Simulation summary

According to GW (G0W0 from r2SCAN), Sr$_2$CrTaO$_6$ (Fm$\bar{3}$m, no. 225) has a calculated VBM–CBM gap of 3.38 eV. According to r2SCAN meta-GGA, BaScLiSSe$_2$ (Cmcm, no. 63) has a calculated VBM–CBM gap of 1.60 eV. According to r2SCAN+U, Mn17Fe13O40 (P-1) has a calculated VBM–CBM gap of 0.79 eV. According to HSE06 hybrid DFT, CrGeSbO$_6$ (P4$_2$nm, no. 102) has a calculated VBM–CBM gap of 3.85 eV. According to LAK, SbGaPAs (R3m, no. 160) (remark: doubtful: so small a gap may close between the k-points) has a calculated VBM–CBM gap of 0.05 eV. At the HSE06 hybrid DFT level, C13H19NO3 (P-1) shows a calculated VBM–CBM gap of 4.14 eV. At the DD-RSH-CAM level, GaAl$_2$BAs$_4$ (R3m, no. 160) shows a calculated VBM–CBM gap of 1.08 eV. According to HSE06 hybrid DFT, NaHg₂UCl₆ (Fm3̄m) has a calculated VBM–CBM gap of 1.29 eV. According to r2SCAN+rVV10, BaBSe3 (C2/m) has a calculated VBM–CBM gap of 0.00 eV. According to DD-r2SCANH with spin-orbit coupling, YTa$_3$O$_9$ (P2$_1$/m, no. 11) has a calculated VBM–CBM gap of 5.58 eV. At the HSE06 hybrid DFT level, plumbous oxide (C2/c, no. 15) shows a calculated VBM–CBM gap of 3.33 eV. Experiment gives PbO (tetragonal alpha-PbO, P4/nmm) a band gap of 1.9 eV (optical measurement). At the r2SCAN0 level, Ga$_4$SnSb$_2$Te (I$\bar{4}$2m, no. 121) shows a calculated VBM–CBM gap of 1.44 eV. According to r2SCAN meta-GGA, Nb5Mo3 (P4/mmm) (-2.4% uniaxial strain along [001], other dimensions held) has a calculated VBM–CBM gap of 0.00 eV. At the TM level, In$_3$AlNAs$_3$ (P3m1, no. 156) shows a calculated VBM–CBM gap of 0.00 eV. According to r2SCAN meta-GGA, VMo$_2$Al (Ama2, no. 40) has a calculated VBM–CBM gap of 0.00 eV. At the HSE06 hybrid DFT level, V2Sb(PO4)3 (C2/c) shows a calculated VBM–CBM gap of 3.13 eV. According to r2SCAN meta-GGA, ordered LiTa$_{0.125}$Nb$_{0.875}$O$_3$ (R3, no. 146) has a calculated VBM–CBM gap of 4.01 eV. At the HSE06 hybrid DFT level, Fr$_2$AgAlCl$_6$ (Fm$\bar{3}$m, no. 225) shows a calculated VBM–CBM gap of 3.74 eV. According to HSE06 hybrid DFT, Na$_2$TiTeO$_6$ (11$\bar{2}$0) (R$\bar{3}$, no. 148) (8.1 Å film) has a calculated VBM–CBM gap of 3.62 eV. At the DFT-LDA level, strontium scandate (Fd$\bar{3}$m, no. 227) shows a calculated VBM–CBM gap of 3.43 eV. According to HSE06 hybrid DFT, Mg2GeO4 (Imma) has a calculated VBM–CBM gap of 4.93 eV. Experiment gives Mg2GeO4 (spinel, Fd-3m) an optical gap of 5.1 eV (film, spectroscopic ellipsometry). According to HSE06 hybrid DFT, RbMn(CO$_3$)$_2$ (P$\bar{1}$, no. 2) has a calculated VBM–CBM gap of 2.98 eV. At the DD-r2SCANH level, SrSe3 (P-421m) shows a calculated VBM–CBM gap of 2.08 eV. At the DD-r2SCANH level, ZnAsS3 (C2/m) (+1.5% biaxial strain in the (001) plane, other dimensions held) shows a calculated VBM–CBM gap of 2.88 eV. According to r2SCAN meta-GGA, PtNiAl$_2$ (I$\bar{4}$m2, no. 119) has a calculated VBM–CBM gap of 0.00 eV. According to r2SCAN meta-GGA, La$_3$RuPd$_2$ (P4/mmm, no. 123) has a calculated VBM–CBM gap of 0.00 eV. According to HSE06 hybrid DFT, RbEuO$_2$ (R$\bar{3}$m, no. 166) has a calculated VBM–CBM gap of 3.18 eV. According to HSE06 hybrid DFT, Nd2S3 (Pnma) (remark: 4f levels left out) has a calculated VBM–CBM gap of 1.53 eV. As measured, Nd2S3 (phase not stated) has a band gap of 2.65 eV. According to HSE06 hybrid DFT, Li$_2$Sr$_4$Si$_4$ON$_8$ (P4/mnc, no. 128) has a calculated VBM–CBM gap of 3.66 eV. At the HSE06 hybrid DFT level, K2TlUSe4 (P2/m) shows a calculated VBM–CBM gap of 1.21 eV. According to HSE06 hybrid DFT, LaCuZn$_2$ (R3m, no. 160) has a calculated VBM–CBM gap of 0.00 eV. At the HSE06 hybrid DFT level, BaMgCdF$_6$ (Imma, no. 74) shows a calculated VBM–CBM gap of 6.65 eV.